We ran DFT (r2SCAN) on orthorhombic Mn2CoS4 (space group Imma, no. 74) and found that its computed bandgap is 0.00 eV.
We ran DFT (r2SCAN) on triclinic Mo6LaSe4S4 (space group P1, no. 1) and found that its main component Vzz of the EFG tensor at La is -12.0 ×10²¹ V/m², its η of the EFG at La is 0.15, its La quadrupolar coupling constant CQ (absolute value) is 59.7 MHz and its highest pure quadrupole resonance frequency of lanthanum is 12.8 MHz.
When CaNi4Zn8 (space group I4/mmm) is calculated with DFT (r2SCAN), the D(EF) is 0.42 per eV per atom.
We ran DFT (PBEsol) on tetragonal Bi3GaMn2 (space group P-4m2, no. 115) and found that its mean density of states in a window of roughly ±0.2 eV centred on EF is 0.659 states/eV per atom, its spin polarisation near the Fermi level is -36.23 %, its isotropic shear modulus μ (Hill approximation) is 27.09 GPa, its VRH Young's modulus is 70.75 GPa, its second-order elastic constant C11 is 79.10 GPa and its second-order elastic constant C12 is 46.68 GPa.
When InGaMo2O8 (space group P-3m1) is calculated with r2SCAN+U, the B/G ratio is 1.85, the longitudinal elastic wave velocity (vl) is 4.29 km s⁻¹, the sound velocity vT (shear mode) is 2.40 km s⁻¹, the average sound velocity is 2.68 km s⁻¹, the ΘD is 312 K and the theoretical minimum κL is 0.78 W m-1 K-1.
When orthorhombic Bi2WO6 (bismuth tungstate) (space group Aea2, no. 41) is calculated with DFT (r2SCAN), the enthalpy of formation is -1.84 eV per atom. In the lab, Bi2WO6 (Pca21) shows a formation enthalpy of -1441 kJ/mol (oxide-melt solution calorimetry).
We ran DFT (r2SCAN) on LaYPt2 (space group Amm2) and found that its DOS at EF with SOC is 0.64 per eV per atom and its atomisation energy per atom including spin-orbit effects is 5.81 eV per atom.
We ran TASK on trigonal VBaNaF6 (space group P312, no. 149) (+1% (0001) biaxial strain) and found that its net magnetization is 0.22 μB/atom.
When the (001) surface of bonshtedtite (sodium iron carbonophosphate) (NaO termination above C and O) is calculated with r2SCAN+U, the Δz of surface O (positive away from the slab center) is 0.00 Å and the Δz of surface Na (positive away from the slab center) is -0.14 Å.
When orthorhombic Y2CaF8 (space group Fmm2, no. 42) is calculated with DFT (r2SCAN), the highest polar LO phonon frequency is 540 cm^-1.
When rhombohedral TiCoBi2O6 (space group R3, no. 146) is calculated with hybrid DFT (HSE06), the magnitude of the largest Co magnetic moment within atomic spheres is 2.60 Bohr magnetons.
When monoclinic CrMnLi2O4 (space group C2/c, no. 15) is calculated with DFT (r2SCAN), the largest atom-resolved magnetic moment is 3.22 Bohr magnetons, the volume magnetization μ0M is 0.00 T and the energy change from FM to the most stable non-FM ordering is -69 meV per magnetic atom.
When trigonal Al2ScN3 (space group P-3m1, no. 164) is calculated with r2SCANh, the volume per atom is 9.2 Å^3/atom.
We ran DFT (r2SCAN) on trigonal Pa2BaO6 (space group P-3m1, no. 164) and found that its computed Eg (direct) is 3.67 eV and its computed energy gap including spin-orbit interaction is 3.30 eV.
We ran DFT (r2SCAN) on Sc5Ru6Sn (space group Cmmm) and found that its DOS at EF with SOC is 0.75 per eV per atom.
When orthorhombic ordered Mg0.375Zn0.625 (space group Cmmm, no. 65) is calculated with DFT (r2SCAN), the D(EF) is 0.29 per eV per atom.
When tetragonal Cu2AsS4 (space group I-42m, no. 121) is calculated with DFT (r2SCAN), the ωp is 2.36 eV, the vF,rms is 2.31 ×10⁵ m/s, the ρ0λ product is 22.2 ×10⁻¹⁶ Ω m², the minimum plasma frequency is 2.25 eV, the plasma frequency along the direction where it is highest is 2.42 eV and the resistivity–mean free path product along the best axis is 20.9 ×10⁻¹⁶ Ω m².
We ran DFT (r2SCAN) on a configurationally random alloy of Co2Mn0.25V0.75Al (space group Fm-3m, no. 225) and found that its mixing energy is -17.3 meV per atom, its regular-solution coefficient of the mixing energy is -0.369 eV per shared site, its net spin magnetization is 0.62 μB/atom, its D_calc is 7.02 g/cm3 and its relative excess volume V^E/V_Vegard is 0.3 %.
When monoclinic SnTiS3 (space group P21/m, no. 11) is calculated with r2SCAN+rVV10, the reflectance (λ = 450 nm) is 35 %, the reflectance (λ = 550 nm) is 31 %, the reflectance (λ = 633 nm) is 40 % and the reflectance (λ = 650 nm) is 41 %.
When Na2TbInCl6 (space group R3) is calculated with r2SCAN+rVV10 shifted to the HSE06 gap, the zero-frequency electronic refractive index is 1.79, the optical dielectric constant is 3.20, the refractive index n (λ = 589 nm) is 1.83, the birefringence in the long-wavelength limit is 0.011, the birefringence (λ = 589 nm) is 0.009 and the Abbe value is 23.
We ran r2SCAN+rVV10 with HSE06 band edges on the β-BaCu4S3(011)/cubic GaAs(110) heterojunction and found that its hole barrier from the film into the substrate is 0.0277 eV and its electron barrier from the substrate into the film is -0.412 eV.
When Gd2(SO4)3 (space group R-3c) is calculated with DFT (r2SCAN), the energy above the hull (EAH) is 12 meV per atom, the cohesive energy per atom is 5.28 eV per atom and the D_calc is 3.32 g/cm3. Measurements on Gd2(SO4)3 (phase not stated) find a density of 4.139 g/cm³ (287.6 K).
We ran r2SCAN+SOC on electrons in Ca2ZnMoO6 (space group P21/c) and found that its S at carrier concentration 1e+18 cm⁻³ and T = 600 K is -785 μV K⁻¹, its S at carrier concentration 1e+19 cm⁻³ and T = 600 K is -587 μV K⁻¹, its S at carrier concentration 1e+20 cm⁻³ and T = 600 K is -390 μV K⁻¹ and its S at carrier concentration 1e+21 cm⁻³ and T = 600 K is -202 μV K⁻¹.
When double perovskite ReSr2LiO6 (space group I4/m, no. 87) is calculated with DFT (r2SCAN), the first-order pressure coefficient of the electronic gap is -4.3 meV/GPa, the computed dE_g/d ln V is 0.42 eV, the computed aV (lowest direct gap) is 0.24 eV and the B is 98.7 GPa.
When orthorhombic KMoO6P (space group Fddd, no. 70) is calculated with DFT (r2SCAN), the first-order pressure coefficient of the electronic gap is 48.7 meV/GPa, the computed dE_g/d ln V is -1.92 eV, the computed aV (lowest direct gap) is -1.92 eV and the B is 39.5 GPa.
When NaNiCoVO6 (space group C2) (start: HSE06) is calculated with spin-polarised G0W0 from HSE06 (with r2SCAN+U's spin-orbit coupling added), the Eg (HSE06+G0W0+SOC) is 2.56 eV, the energy separation between spin-up and spin-down conduction band minima from one-shot GW on HSE06 with spin-orbit interaction is 1.93 eV and the energy of the lowest unoccupied d state above the CBM (G0W0 on HSE06, with SOC) is 0.00 eV.
We ran r2SCAN+rVV10 on trigonal HfIn2F6 (space group P-3m1, no. 164) and found that its Hf quadrupolar coupling constant CQ (absolute value) is 276 MHz, its highest pure quadrupole resonance frequency of hafnium is 59.2 MHz, its main component Vzz of the EFG tensor at F is 4.83 ×10²¹ V/m² and its η of the EFG at F is 0.24.
When tetragonal Ir2YCa (space group P4/mmm, no. 123) is calculated with SG4, the minimum optical phonon frequency ω_min at the Γ point (imaginary modes negative) is 99.98 cm^-1.
We ran DFT (r2SCAN) on orthorhombic Ag2CaGeS4 (space group I222, no. 23) and found that its energy above the hull (EAH) is 33 meV per atom, its cohesive energy per atom is 3.76 eV per atom and its D_calc is 4.33 g/cm3.
When hexagonal PtHf6Sb2 (space group P-62m, no. 189) is calculated with DFT (r2SCAN), the η of the EFG at Sb is 0.00.
When tetragonal GaAu2Y3 (space group P4/mmm, no. 123) is calculated with PET-OMat-S (machine-learned potential), the volume per atom is 23.2 Å^3/atom.
We ran r2SCAN+rVV10 on a film of α-Tl(10-10) on B1 LiF(100) and found that its shortest interfacial contact distance is 3.00 Å and its potential step due to the interface dipole is 0.501 eV.